Ca2PbHfO6 in P21/c was studied in PBEsol, where its volume equals 13.0 Å³/atom.

RbTaV2O8 in Pnma was studied in r2SCAN, where its quadrupole coupling size (Ta) equals 354 MHz and its highest NQR line (Ta) equals 75.1 MHz.

CsBiGeS4 in P21/c was studied in HSE06, corrected for spin-orbit coupling, where its formation energy equals -0.67 eV/atom.

Zr6C5N in C2/m was studied in r2SCAN, where its elastic constant (C44) equals 186 GPa, its elastic constant (C55) equals 186 GPa, its elastic constant (C66) equals 182 GPa, its elastic constant (C15) equals -6.2 GPa, its elastic constant (C25) equals 6.2 GPa and its elastic constant (C35) equals 0.0 GPa.

Within r2SCAN, Ti6CoIr5 in Cmmm is found to have a formation energy of -0.85 eV/atom.

Zr5Pb3 in P63/mcm was studied in HSEsol, where its lattice constant a equals 8.522 Å and its lattice constant c equals 5.790 Å. As measured, it has a = 8.53 Å (Mn5Si3 type).

Within HSE06, GeO2 in I-4m2 is found to have a calculated band gap of 5.77 eV. Experimentally, GeO2 (rutile, P42/mnm) has a band gap of 4.68 eV (10 K, optical absorption).

Ta4GeC2N in P-6m2 was studied in r2SCAN, where its electrons per atom (filled shells, C 2p) equals 3.3, its band centre from the Fermi level (filled shells, C 2p) equals -5.61 eV, its electrons per atom (filled shells, N 2p) equals 4.2 and its band centre from the Fermi level (filled shells, N 2p) equals -5.51 eV.

Sr2YCu2MnO7 in Ima2 was studied in HSE06, where its calculated least direct gap equals 2.21 eV.

Within r2SCAN+rVV10, Co2PdNb4Se12 in C2/m is found to have a density of 6.32 g/cm³.

BaAgAs in P63/mmc was studied in r2SCAN+rVV10, where its bulk modulus equals 53 GPa.

CoTeSe2 in C2/m was studied in r2SCAN, where its mean interband ε2 from 800 to 2500 nm equals 23.

Within r2SCAN, MnNiPdAl in I-4m2 is found to have a magnetic moment of 1.16 μB/atom.

Within r2SCAN, iridium-193 Mössbauer spectra of IrPSe in Pmn21 is found to have an isomer shift against Ir metal (Ir) of 0.06 mm/s.

Within r2SCAN, CrB-type NdPt is found to have an absorption of a small sphere in water (400 to 700 nm) of 14 μm²/μm³ and an absorption of a small sphere in water (700 to 1350 nm) of 9.7 μm²/μm³.

KSmS2 in R-3m was studied in PBEsol, where its elastic constant C12 equals 25.82 GPa, its elastic constant C13 equals 24.64 GPa, its elastic constant C33 equals 63.07 GPa, its elastic constant C44 equals 24.23 GPa, its largest spin moment on one atom equals 5.229 μB and its Poisson's ratio (Hill average) equals 0.263.